As measured, FeSb3 (skutterudite, Im-3, Z = 8) is found to have a unit cell volume of 781.6 Å³. SrNiO3 (P63/mmc, 10 atoms per cell, powder X-ray diffraction) was studied experimentally, and its unit cell volume equals 120.6 Å³. As measured, Tl3VS4 (I-43m, 16 atoms per cell) is found to have a unit cell volume of 423.6 Å³. As measured, ErCo2B2 (I4/mmm, Z = 2) is found to have a unit cell volume of 115.1 Å³.